Computed values

compound	space group	system	method	remark	result	experimental value
AlAgTeSe(110)	Cc	terminated by Ag over Te and Ag, from the bulk band edges	r²SCAN+rVV10	-	surface IP 5.4 eV	-
alluaudite-type AgCo3H2P3O12	-	-	r²SCAN+U	-	volume 10 Å^3/atom	volume 10.46 Å³/atom (293 K, diffraction)
Ta2Fe3Mn	R-3m	-	MACE-MPA-0 (machine-learned potential)	-	frequency of the lowest Γ-point optical mode (negative values denote imaginary frequencies) 111.0 cm^-1	-
β-Si3N4	P63/m	C on Si's site next to Ti on Si's site	HSE06	-	E(0/+1) - E_VBM 0.77 eV; donor ionization energy (0/+1) 5.00 eV; acceptor ionization energy (-1/0) 3.35 eV; E_CBM - E(-1/0) 2.42 eV; E(-2/-1) - E_VBM 4.17 eV; E_CBM - E(-2/-1) 1.60 eV	-
trigonal Ti3O(10-10)/cubic ZnS(110) interface	-	-	r²SCAN+rVV10 with HSE06 band edges	this method failed a lab check: a barrier's change between two metals on one substrate	Schottky barrier Φn 1.39 eV; Schottky barrier Φp 2.01 eV	-
Cu5YSi3	Cmcm	-	r2SCAN	-	mean specific surface energy of the Wulff polyhedron 1.344 J m-2; Wulff area ratio A_{hkl}/A_total for the dominant form 19 %; particle flatness (Wulff model) 1.05; elongation ratio of the Wulff shape 1.04; equilibrium crystal shape (ECS) sphericity Ψ 0.96; formation energy E_f of 5 nm NPs -0.138 eV per atom	-
Pb2SO4F2(20-1)	C2/c	terminated by O2F over Pb, from the bulk band edges	r2SCAN	-	E_vac − E_CBM 2.3 eV	-
HfPdGa5	P4/mmm	-	r2SCAN	-	K0 108 GPa	-